Calculated properties

- TiAl (space group P-3m1, #164): PBEsol lowest optical phonon at the zone centre (negative if imaginary) 123.3 cm⁻¹
- Sr<sub>6</sub>Lu<sub>17</sub>AgO<sub>32</sub> (space group Pm, #6): PBE0 density 8.86 g/cm³
- WC-type ZrTe, +1.2% uniaxial deformation along [0001]: r2SCAN (remark: doubtful) density of states within about 0.2 eV of the Fermi level 0.141 states/eV per atom
- SrCd<sub>2</sub>Ge<sub>2</sub> (space group I4/mmm, #139): isotropic Eliashberg theory in PBEsol superconducting temperature by isotropic Eliashberg theory 4.6 K
- Li<sub>4</sub>Pt<sub>4</sub>BeB (space group P4/m, #83): r2SCAN volume 14 Å³ per atom
- Co2CuGa2Ge (space group Cmmm): r2SCAN density 7.69 g/cm³, energy above competing phases 57 meV/atom, cohesive energy 3.90 eV/atom, states at Fermi level 0.63 per eV per atom
- YNi<sub>3</sub>BeB (space group P6/mmm, #191): r2SCAN density 6.74 g/cm³, cohesive energy 5.19 eV/atom, states at Fermi level 0.318 per eV per atom
- WBe<sub>2</sub> (space group Fd-3m, #227): PBEsol density 10.88 g/cm³, states at Fermi level 0.11 per eV per atom; vs experiment: WBe2 (P63/mmc): density = 10.744 g/cm³ (X-ray density)
- B<sub>8</sub>P<sub>7</sub>N (space group P3m1, #156): PBEsol density 3.053 g/cm³, mean distance to the nearest neighbour 1.834 Å, lattice constant a 6.222 Å, lattice constant c 5.147 Å, mean distance from N to its 4 nearest neighbours 1.675 Å, mean distance from P to its 4 nearest neighbours 1.953 Å
- BiBO<sub>3</sub> (space group R3m, #160): HSE06+D3 magnetic moment 0.0 μB per atom
- KAsF6 (space group R-3m): HSE06@PBE calculated smallest direct gap 7.451 eV
- antiperovskite La<sub>3</sub>InN: r2SCAN density 6.67 g/cm³, cohesive energy 4.83 eV/atom, states at Fermi level 0.44 per eV per atom; vs experiment: density = 6.821 g/cm³ (cubic, calculated from X-ray lattice parameter)
- layered LiCoO₂, temperature: 300: Boltzmann equation in PET-MAD, on a structure that the potential relaxed and DFT didn't mean lattice thermal conductivity at 300 K by the Boltzmann equation in a learned potential 23.30 W/(m K), lattice thermal conductivity in its best direction at 300 K by the Boltzmann equation in a learned potential 31.56 W/(m K), lattice thermal conductivity in its worst direction at 300 K by the Boltzmann equation in a learned potential 6.77 W/(m K), ratio of the best direction's lattice thermal conductivity to the worst's at 300 K by the Boltzmann equation in a learned potential 4.66, mean lattice thermal conductivity with one isotope of each element at 300 K by the Boltzmann equation in a learned potential 23.60 W/(m K), mean width of the phonons, as a share of their frequency, at 300 K by the Boltzmann equation in a learned potential 1.8 %; vs experiment: thermal conductivity = 4 W/(m K) (polycrystal, 280 K, steady-state)
- sulvanite-type Cu<sub>3</sub>TaSe<sub>4</sub> (space group P-43m, #215): HSE06 calculated least direct gap 3.02 eV
- NaSrBiI2 (space group I4/mmm): r2SCAN least plasma energy over polarisations 0.00 eV, share of sunlight that a flat surface absorbs 52 %, plasmonic quality −ε1/ε2 at 1064 nm 5.29, reflectance at 1064 nm 68 %, contrast of the reflectance between polarisations at 1064 nm 74 points
- beta-cristobalite SiO2 (space group I-42d), +2% biaxial strain in the (001) plane: LDA calculated smallest direct gap 5.514 eV; vs experiment: unstrained SiO2 (P42/mnm): optical gap = 8.75 eV (single crystal, 290 K, optical absorption threshold)
- ilmenite-type MgGeO3 (space group R-3): r2SCAN volume 10 Å³ per atom; vs experiment: volume = 9.67 Å³/atom (diffraction)
- Y<sub>2</sub>BiO<sub>2</sub> (space group I4/mmm, #139): r2SCAN ratio of the second-greatest to the greatest of the three principal plasma energies 1, mean ε2 of the transitions between bands from 800 to 2500 nm 1.4, mean absorption of a small sphere in water from 700 to 1350 nm 2.9 μm² per μm³, mean absorption of a small sphere in water from 400 to 700 nm 27.1 μm² per μm³
- Ti<sub>2</sub>NbAl<sub>5</sub> (space group P4/mmm, #123): RPBE volume 16 Å³ per atom
- AlB<sub>3</sub>P<sub>4</sub> (space group C2/m, #12), 2D sheet, 1 monolayer: rVV10 cleavage energy 0.4 J/m²
- MnGeTe<sub>2</sub> (space group R-3m, #166): r²SCAN+rVV10 density 6.27 g/cm³, cohesive energy 3.39 eV/atom
- Mg3CdO4 (space group Pm-3m): PBEsol formation energy -2.3 eV per atom
- Ta<sub>2</sub>WN<sub>3</sub> (space group P-62m, #189): r2SCAN formation energy -1.0 eV per atom
- Bi in Si(001) under +4% strain exposed to Sb at Δμ_Sb = −0.25 eV: VASP (PBE) surface energy 0.516 J/m², clearing potential -1.01 eV, distance to a phase boundary 0.62 eV, segregation energy -1.30 eV
- HgSnCl<sub>3</sub> (space group C2/m, #12): r²SCAN+rVV10 calculated band gap 2.4 eV
- pyrochlore La<sub>2</sub>Hf<sub>2</sub>O<sub>7</sub>: r²SCAN+rVV10 magnetic moment 0.0 μB per atom
- CaZn<sub>2</sub> (space group Imma, #74): r2SCAN density 4.59 g/cm³, cohesive energy 1.99 eV/atom, states at Fermi level 0.46 per eV per atom
- PmNiO<sub>3</sub> (space group P2<sub>1</sub>/m, #11): r²SCAN+U (remark: 4f moments left out) magnetic moment 0.0 μB per atom
- AgAlTe<sub>2</sub> (space group I-42d, #122): PBE hole mass (harmonic mean over directions) 0.241 m_e
- face-centered cubic Hf: PBEsol volume 21 Å³ per atom; vs experiment: Hf (P63/mmc): volume = 22.38 Å³/atom (diffraction)
- B2 ZrRu (space group Pm-3m): LAK bulk modulus 174 GPa
- CuSn<sub>3</sub>O<sub>4</sub> (space group I4mm, #107), 2D sheet, 2 layers thick: LDA (remark: doubtful) cleavage energy 0.5 J/m²